Q: What does HSE06 give for LiCaYF$_{6}$ (C2/c, no. 15)?
A: The calculated least direct gap is 9.66 eV.

Task: estimate the HSE06 result for LiAgBr$_{2}$ (R-3m, no. 166).
Answer: calculated least direct gap 3.89 eV

Task: estimate the HSE06 result for SrBe(OH)$_{4}$ (C2, no. 5).
Answer: calculated least direct gap 6.16 eV

Task: estimate the r2SCAN result for RbAlTe2 (I-4m2).
Answer: calculated least direct gap 1.83 eV

Task: estimate the HSEsol result for CsAg3S2 (R-3m).
Answer: calculated least direct gap 2.48 eV, density 4.21 g/cm³ and energy above competing phases 28 meV/atom

Task: estimate the HSE06 result for cubic lanthanum oxyfluoride (F-43m, no. 216).
Answer: calculated least direct gap 6.72 eV

Q: What does r2SCAN+U give for CaNiO$_{2}$ (Fd-3m, no. 227)?
A: The calculated least direct gap is 4.25 eV.

Q: What does HSE06 give for Sr$_{2}$NbMoO$_{6}$ (P-1, no. 2)?
A: The calculated least direct gap is 1.68 eV and the density is 5.92 g/cm³.

Q: What does HSE06 give for tellurium dichloride (TeCl$_{2}$) (C2, no. 5)?
A: The calculated least direct gap is 0.90 eV.

Task: estimate the HSE06 result for TlTaF6 (R-3).
Answer: calculated least direct gap 6.31 eV

Q: What does HSE06 give for MgBeSe$_{2}$ (I-42d, no. 122)?
A: The calculated least direct gap is 3.62 eV.

Q: What does HSE06 give for Ca$_{3}$(CN$_{2}$)Te$_{2}$ (C2/m, no. 12)?
A: The calculated least direct gap is 3.30 eV.

Task: estimate the HSE06 result for ScCrO2F2 (I41md).
Answer: calculated least direct gap 4.13 eV

Q: What does HSE06 give for Cu$_{3}$TaTeSe$_{3}$ (R3m, no. 160)?
A: The calculated least direct gap is 2.73 eV.

Q: What does HSE06 give for BiGeAsO$_{6}$ (R3, no. 146)?
A: The calculated least direct gap is 4.40 eV, the density is 6.55 g/cm³ and the energy above competing phases is 101 meV/atom.

Task: estimate the r2SCAN result for Ba2BeIrO6 (P-3m1).
Answer: calculated least direct gap 0.74 eV

Q: What does HSE06 give for Ag$_{2}$GeS$_{3}$ (Cmc2$_{1}$, no. 36)?
A: The calculated least direct gap is 1.80 eV.
Measurements on it find a smallest direct gap of 2.13 eV (powder, UV-vis diffuse reflectance).

Task: estimate the HSE06 result for double perovskite NaBa$_{2}$IO$_{6}$.
Answer: calculated least direct gap 4.39 eV

Task: estimate the HSE06 result for NdZnSbO (P4/nmm, no. 129) (remark: 4f levels left out).
Answer: calculated least direct gap 0.86 eV

Task: estimate the HSE06 result for AgInI$_{2}$ (I4/mcm, no. 140).
Answer: calculated least direct gap 1.16 eV

Q: What does HSE06 give for lithium selenide (Li$_{2}$Se) (F-43m, no. 216)?
A: The calculated least direct gap is 4.41 eV.

Q: What does HSE06 give for Zn2Al3Sb3Se2 (C2)?
A: The calculated least direct gap is 1.95 eV, the density is 4.55 g/cm³ and the energy above competing phases is 35 meV/atom.

Task: estimate the HSE06 result for silver iodide (AgI) (P6$_{3}$/mmc, no. 194).
Answer: calculated least direct gap 2.09 eV
When AgI (P63mc) is measured, the band gap is 2.8 eV.

Q: What does HSE06 give for Ac$_{2}$ZnO$_{4}$ (Cmce, no. 64)?
A: The calculated least direct gap is 2.75 eV.